Calculations on LiRuGa2 (Fm-3m) with PBEsol yield a volume of 13.4 A^3/atom. As measured, LiRuGa2 (Fm-3m) has a volume of 14.03 Å³/atom (diffraction).
With PBE, we obtain for beta-Na3AlF6 (Fm-3m) a volume of 12.9 A^3/atom. As measured, Na3AlF6 (P21/c) has a volume of 11.75 Å³/atom (diffraction).
With r2SCAN+rVV10, we obtain for CaAgTeF (P4/nmm) a volume of 20.4 A^3/atom.
Calculations on YB6 (Pm-3m) (under 5 GPa) with PBEsol yield a unit-cell edge length a of 4.039 angstrom, a crystal density of 3.874 g/cm³, an average distance from each atom to its closest neighbor of 1.798 angstrom, a smallest first-neighbour distance of yttrium of 2.967 angstrom, a maximum distance from Y to its first-shell neighbors of 2.967 angstrom and a volume strain εV of -2.653 %. Experimentally, YB6 (CaB6 type, Pm-3m) at ambient pressure has a = 4.1 Å (polycrystal, Y-rich phase boundary) and a density of 3.67 g/cm³.
With r2SCAN, we obtain for Tm2Ag4Zn3 (C2/m) a formation energy of -0.34 eV/atom.
Calculations on NaLu2O2N (P-3m1) with r2SCAN yield a computed smallest direct band-gap energy Eg,dir of 3.15 eV.
With PBE0, we obtain for BaTeO3 (P21/m) a computed VBM–CBM gap of 4.61 eV. When BaTeO3 (P21/m) is measured, the band gap is 3.7 eV (powder, diffuse reflectance).
Calculations on PtHf2Se6 (P-3m1) (temperature: 300) with Boltzmann equation in PET-MAD, on a structure that the potential relaxed and DFT didn't yield a mean lattice thermal conductivity κL at room temperature (BTE, machine learning potential) of 10.24 W/m·K, a lattice thermal conductivity (LTC) along the highest-LTC direction, MLFF-based BTE, 300 K of 15.13 W/m·K, a lattice contribution to the thermal conductivity at room temperature, minimized over direction (Boltzmann equation, ML interatomic potential) of 0.46 W/m·K, a highest-to-lowest directional ratio of lattice thermal conductivity κl at room temperature obtained by solving the BTE with a machine learning potential (MLP) of 32.79, a mean phonon thermal conductivity κph at room temperature for isotopically pure material (Boltzmann transport, machine-learned force field) of 10.53 W/m·K and an average phonon broadening relative to mode frequency at room temperature from the BTE with a machine-learning force field of 2.1 %.